Simulation summary

Crystal; Symmetry; System; Functional; Result; expt.
RbAgH2Cl4; I222; -; r2SCAN+rVV10; "E above hull 32 meV atom⁻¹; cohesive energy E_c 2.79 eV per atom; mass density 3.07 g cm⁻³"; -
LaPoBr; Pnma; -; r2SCAN+rVV10; "La 5d orbital occupancy per atom 1.8; La 4f orbital occupancy per atom 0.2; La 4f-band center vs. VBM (occupied states) -1.72 eV; Po 6p orbital occupancy per atom 4.5; Po 6p-band center vs. VBM (occupied states) -1.64 eV; Br 4p orbital occupancy per atom 5.3"; -
AuCu2Sn3; P63/mmc; Sb_Sn (next to 3 Au and 3 Cu), 1-in-18 replacement; optB88-vdW; density of states N(E) averaged over approximately E_F ± 0.4 eV 0.328 states/eV per atom; -
LaIr5/InAlAs2(110) interface; -; -; DFT (r2SCAN); interface energy -0.27 J/m²; -
antiperovskite Ca3SnO; Pm-3m; Li on Ca's site, in the growth that favours it most; r2SCAN with HSE06 band edges; "E_f(q = 0, E_F = E_VBM) 0.26 eV; E_f(q = -1, E_F = E_VBM) 0.26 eV"; -
Rb2Au2SeS; Amm2; -; r2SCAN+rVV10; "Rb 4p orbital occupancy per atom 6.0; Rb 4p-band center vs. VBM (occupied states) -11.07 eV; Au 5d orbital occupancy per atom 9.6; Au 5d-band center vs. VBM (occupied states) -3.42 eV; Se 4p orbital occupancy per atom 4.9; Se 4p-band center vs. VBM (occupied states) -2.40 eV"; -
Fr4NpO5; I4; 237Np Mössbauer spectrum; DFT (r2SCAN); Np isomer shift δ (vs. NpAl2) -55 mm/s; -
graphite (C); P63/mmc; -; r2SCAN+rVV10; atomic volume 8.7 Å^3/atom; volume = 8.82 Å³/atom (diffraction)